zinc indium telluride (ZnIn2Te4) (P-42m, No. 111) by r²SCAN+rVV10 -> formation enthalpy -0.47 eV atom⁻¹
La2RhAu3Ge4 (P-4m2, No. 115) by r2SCAN -> formation enthalpy -0.68 eV atom⁻¹
HfZr2O (Pnna, No. 52) by r²SCAN+rVV10 -> formation enthalpy -1.52 eV atom⁻¹
LaScO (P4/nmm, No. 129) by TM -> formation enthalpy -1.75 eV atom⁻¹
YMg2AgAu4 (R-3m, No. 166) by r2SCAN -> formation enthalpy -0.56 eV atom⁻¹
Sr2Ti6O11N2 (Cm, No. 8) by r2SCAN -> formation enthalpy -3.08 eV atom⁻¹
K3NaMn2Cl9 (P-3m1, No. 164) by r²SCAN+U+rVV10 -> formation enthalpy -1.85 eV atom⁻¹
Sr3HgPtO6 (R-3c) by r2SCAN -> formation enthalpy -2.03 eV atom⁻¹
Zr3CuAu2Al3 (P-62m) by r2SCAN -> formation enthalpy -0.61 eV atom⁻¹
C7H8AgN3O4 (P-1, No. 2) by r²SCAN+rVV10 -> formation enthalpy -0.30 eV atom⁻¹
celestine (SrSO4) (Pnma) by revTPSS -> formation enthalpy -2.22 eV atom⁻¹; vs experimental value: formation enthalpy = -345.2 kcal/mol
BaPdSi3 (I4mm) by r2SCAN -> formation enthalpy -0.50 eV atom⁻¹
Zr2Ta2Pt4SiGe3 (P1, No. 1), 2 + 2 superlattice by PBEsol -> formation enthalpy -0.82 eV atom⁻¹
CePd3In2 (Pnma, No. 62) by r2SCAN -> formation enthalpy -0.77 eV atom⁻¹
α-molybdenum monoboride by optPBE-vdW -> formation enthalpy -0.46 eV atom⁻¹; vs experimental value: formation enthalpy = -0.538 eV per atom (at 298 K)
CdPbZr6 (P4/mmm, No. 123), 1 + 1 superlattice by r2SCAN -> formation enthalpy -0.15 eV atom⁻¹
Ra6S5 (C2/m, No. 12) by r²SCAN+rVV10 -> formation enthalpy -2.03 eV atom⁻¹
Be3GePN5 (P21, No. 4) by r2SCAN -> formation enthalpy -1.00 eV atom⁻¹
Rh2IrS6 (C2/m) by r2SCAN -> formation enthalpy -0.51 eV atom⁻¹
Cu2AlBr6 (C2/m) by r²SCAN+U+rVV10 -> formation enthalpy -0.79 eV atom⁻¹
CsIn5S8 (C2/m, No. 12) by r2SCAN -> formation enthalpy -0.90 eV atom⁻¹
L12 LaPb3 (Pm-3m, No. 221) by r2SCAN -> formation enthalpy -0.55 eV atom⁻¹; vs experimental value: formation enthalpy = -49.18 kcal/mol (AuCu3 type, 298 K, DTA)
SnTi3CGe3 (P3m1, No. 156) by SCAN (remark: doubtful: it includes the strain energy of another functional's geometry) -> formation enthalpy 0.37 eV atom⁻¹
MnRhGa2 (P4/mmm, No. 123) by r2SCAN -> formation enthalpy -0.43 eV atom⁻¹